Computed values

formula & space group & case & experiment & functional & mean atomic volume [Å3/atom] \\
\hline
Ca$_3$ScZn$_4$ & P4/mmm & - & - & r2SCAN & 23 \\
KTi(CN2)2 & R-3m & - & - & r2SCAN & 13 \\
NiAlSb & F$\bar{4}$3m & - & - & PET-OMat-S (machine-learned potential) & 18 \\
Sc$_3$NiIr$_2$ & P$\bar{3}$m1 & - & - & r2SCAN & 16 \\
LuScB$_2$O$_6$ & R$\bar{3}$ & -1% uniaxial deformation along [0001] & - & PET-OMat-S (machine-learned potential) & 11 \\
Sn$_3$Ge$_8$Si & P3m1 & - & - & PET-MAD-S 1.6 (machine-learned potential) & 26 \\
K2CaZrS4 & P2/m & - & - & sX-LDA & 24 \\
Cs$_2$Eu$_2$AsSb & P4mm & - & - & PBEsol & 40 \\
Fr3PuO4(OH)2·3H2O & C2/c & - & - & r2SCAN+U & 14 \\
ZrTi$_2$N & Cmmm & - & - & r2SCAN & 15 \\
CuAl & Cm & - & CuAl (C2/m): volume 14.03 Å³/atom (diffraction) & r2SCAN & 13 \\
Y$_2$NiGe & P2$_1$/m & - & - & r2SCAN & 22 \\
alpha-Dy & - & - & volume 31.52 Å³/atom (diffraction) & PBE+D3 & 30 \\
Cd2LaRh & Cmcm & - & - & PET-MAD-S 1.6 (machine-learned potential) & 23 \\
In$_5$IBr$_4$ & C2/m & - & - & r2SCAN+rVV10 & 33 \\
NaPt$_2$Se$_3$ & P$\bar{3}$m1 & - & - & r2SCAN & 23 \\
RbCuScSe$_3$ & P2$_1$/m & - & - & r2SCAN+rVV10 & 26 \\
HfZr$_4$N$_5$ & I4/mmm & +2.4% (001) biaxial strain & - & r2SCAN & 12 \\
MgZnO2 & P4/mmm & 1 + 1 superlattice & - & rigid-ion Morse (force field) & 9 \\
BaCd2P2 & P-3m1 & +1.5% biaxial strain in the (11-20) plane & - & r2SCAN & 26 \\
LaInF$_6$ & Fm$\bar{3}$m & +1% (001) biaxial strain & - & r2SCAN & 22 \\
rock salt ThN & Fm$\bar{3}$m & - & volume 17.07 Å³/atom (diffraction) & SCAN & 17 \\
Fr$_2$AuCl$_5$ & P4/mmm & - & - & PBEsol & 34 \\
LaHf$_2$Rh$_2$ & I4/mmm & - & - & r2SCAN & 22 \\